First-principles data

According to r²SCAN, CsMgPO4 (P21/c) has an elastic constant C46 of -0.7 GPa. According to r²SCAN, Hf₂Ir₃In₂ (No. 166) has an elastic constant C11 of 276 GPa, an elastic constant C12 of 128 GPa, an elastic constant C13 of 119 GPa, an elastic constant C33 of 246 GPa, an elastic constant C44 of 53.1 GPa and an elastic constant C14 of 14.7 GPa. According to r2SCAN+rVV10, RbCaBiI₆ (No. 149) has a convex hull distance ΔE_hull of 35 meV atom⁻¹, an E_coh of 2.79 eV atom⁻¹, a D_calc of 4.32 g cm⁻³ and a ΔH_f (incl. SOC) of -1.157 eV atom⁻¹. At the r2SCAN+rVV10 level, luzonite-type In₃GaAs₄ (No. 215) (at T = 300 K) shows a median phonon MFP for thermal transport of 280 nm, a median speed of heat-carrying phonons of 2.2 km s⁻¹ and a median phonon lifetime (heat-carrying modes) of 120 ps. According to AM05, Fe5Pt4Pd (Pmmm) (remark: doubtful: it includes the strain energy of another functional's geometry) has an E_f of -0.17 eV atom⁻¹. At the r2SCAN+D4 level, C3H6N8 (P-1) shows an average volume per atom of 8.4 Å3/atom. When it is measured, the volume is 8.57 Å³/atom (150 K, diffraction). According to r²SCAN, La₂PdGa₁₂ (No. 125) has an average net Bader charge per La atom of 1.42 e, an average net Bader charge per Pd atom of -0.96 e and an average net Bader charge per Ga atom of -0.16 e. At the r²SCAN level, BaNi₂Si₂ (No. 139) shows a bulk elastic modulus of 66 GPa. According to r2SCAN+rVV10, Ba₂SrPd (No. 71) has a Ba-site V_zz of 3.26 ×10²¹ V/m², an asymmetry parameter η of the Ba EFG tensor of 0.86, a magnitude of the Ba quadrupole coupling constant of 18.6 MHz, a highest-frequency Ba NQR line of 10.4 MHz, a Sr-site V_zz of -6.87 ×10²¹ V/m² and an asymmetry parameter η of the Sr EFG tensor of 0.08. At the r2SCAN+rVV10 level, Ca₄LaTe₅ (No. 139) shows a VLT (10 nm film) of 86 %, a spectral width of the hyperbolic regime of 0.38 eV and an absorptive part ε_2 of the interband dielectric function averaged from 800 to 2500 nm of 3.1. According to r2SCAN+rVV10, Mg₃ZnSe₄ (No. 31) has a modulus of rigidity of 19 GPa and a modulus of elasticity of 50 GPa. According to r²SCAN, gugiaite (Ca₂BeSi₂O₇) has a number of electrons in occupied 3p states per Si atom of 0.9, a DOS-weighted average of E − E_VBM over occupied Si 3p states of -3.83 eV, a number of electrons in occupied 2p states per O atom of 5.2 and a DOS-weighted average of E − E_VBM over occupied O 2p states of -2.21 eV. At the r2SCAN+rVV10 level, Sc₂SCl₂ (No. 164) shows a bulk elastic modulus of 38 GPa. At the EAM (force field) level, Ta₇Mo (No. 166) shows a lowest optical phonon frequency at Γ (imaginary shown as negative) of 82.40 cm⁻¹. According to r²SCAN, Sr2ZrNbO6 (Fm-3m) has a modulus of rigidity of 88.3 GPa, a modulus of elasticity of 227 GPa, a Poisson's ratio σ of 0.29, a D_calc of 5.52 g cm⁻³, a K of 177 GPa and an elastic anisotropy (universal index) of 0.67. According to r²SCAN, ZnP₂S₆ (No. 15) has a convex hull distance ΔE_hull of 45 meV atom⁻¹, an E_coh of 3.24 eV atom⁻¹ and a D_calc of 2.67 g cm⁻³. At the HSE06+D3 level, TiSe2Br2 (C2/m) shows a lowest optical phonon frequency at Γ (imaginary shown as negative) of 57.11 cm⁻¹. According to HSE06, a Pb dopant on a Sn site (Pb_{Sn}) in Ti₆PtSn₂ (No. 189) (1-in-6 replacement) has a mean density of states in a window of roughly ±0.4 eV centred on E_F of 0.678 states/eV per atom. According to r²SCAN, DyCoGa5 (P4/mmm) (remark: 4f levels left out) has a calculated E_g of 0.00 eV. At the r²SCAN level, Ti₆Al₂O (No. 225) (constrained to the Ti₆Ga₂O lattice) shows a nearest-neighbor distance averaged over all atoms of 2.273 Å and a mean bond length between the Al site and its 12 nearest neighbours of 2.866 Å. At the r²SCAN level, Y₆NbO₁₂ (No. 148) shows a m_e* (DOS) of 5.9 m0, a conduction-band effective DOS at 300 K of 3.6e+20 cm^-3, a separation between the lowest conduction band and the next one of the same spin of 3.34 eV, a hole mass of 7.7 m0, a hole density-of-states effective mass of 9.1 m0 and a VB effective density of states at 300 K of 6.8e+20 cm^-3. According to r2SCAN with HSE06 band edges, RbZn₂(BO₃)Cl₂ (No. 155) (remark: only lower bounds) has a depth of the n-type pinning level below E_C of 0.90 eV. According to r²SCAN, Ba₂RhPtZn₆ (No. 225) has a DOS at E_F of 0.22 per eV per atom. According to r²SCAN, MgScRhO₄ (No. 74) (at T = 300 K) has a phonon frequency below which 50% of the heat is carried for a grain size of 100 nm of 113 cm⁻¹ and a phonon frequency below which 90% of the heat is carried for a grain size of 100 nm of 242 cm⁻¹. According to r2SCAN with HSE06 band edges, a N dopant on a Se site (N_{Se}) in Cs₃B₆H₁₂Se₄Br (No. 186) (crystallographic site 6c, frac. coords. [0.23, 0.77, 0.6]) has a no-phonon line energy for electron trapping by the defect in charge state 0 of 3.29 eV, a relaxation energy E_rel (electron capture, initial charge 0) of 0.65 eV, an average phonon energy for electron capture in charge state 0 of 83 meV, a PL peak position for radiative electron capture by the 0 charge state of 2.64 eV and an emission linewidth at 300 K for electron capture by the 0 charge state of 0.57 eV. According to r²SCAN, La₂IrAu₃Al₄ (No. 115) (remark: metallic, and in good metals electrons carry most of the heat) has a bulk-to-shear modulus ratio of 2.97, a compressional wave velocity of 4.08 km s⁻¹, a sound velocity v_T (shear mode) of 1.97 km s⁻¹, a mean sound velocity v_m of 2.21 km s⁻¹, a Debye temperature of 241 K and a κ_L,min of 0.60 W m-1 K-1. According to r2SCAN+rVV10, Cs3BaCa2Cl9 (P-3m1) has a convex hull distance ΔE_hull of 45 meV atom⁻¹, an E_coh of 4.05 eV atom⁻¹ and a D_calc of 3.03 g cm⁻³. According to r2SCAN+U, Ac₂U₂O₇ (No. 227) has an E_f of -3.73 eV atom⁻¹. At the r2SCAN+rVV10 level, Mg₂Hg₂Te₃I₂ (No. 164) shows a D_calc of 6.10 g cm⁻³, an energy above the convex hull of competing phases of 100 meV atom⁻¹ and an E_coh of 2.33 eV atom⁻¹. According to r2SCAN+U+rVV10, FePdBr₇ (No. 7) has a number of electrons in occupied 3d states per Fe atom of 6.0, a DOS-weighted average of E − E_VBM over occupied Fe 3d states of -6.14 eV, a number of electrons in occupied 4d states per Pd atom of 8.6, a DOS-weighted average of E − E_VBM over occupied Pd 4d states of -3.56 eV, a number of electrons in occupied 4p states per Br atom of 5.3 and a DOS-weighted average of E − E_VBM over occupied Br 4p states of -2.02 eV. According to r²SCAN, mercury tungstate (HgWO₄) (No. 88) (remark: doubtful: the cell is unstable against strain in DFT) has an elastic stiffness constant C44 of 4.02 GPa and a VRH Poisson's ratio of 0.449. According to r²SCAN, Ti₂Pd₂InSb (No. 122) has a mean Ti on-site force constant of 126 N/m, a mean Pd on-site force constant of 164 N/m, a mean In on-site force constant of 147 N/m and a mean Sb on-site force constant of 168 N/m.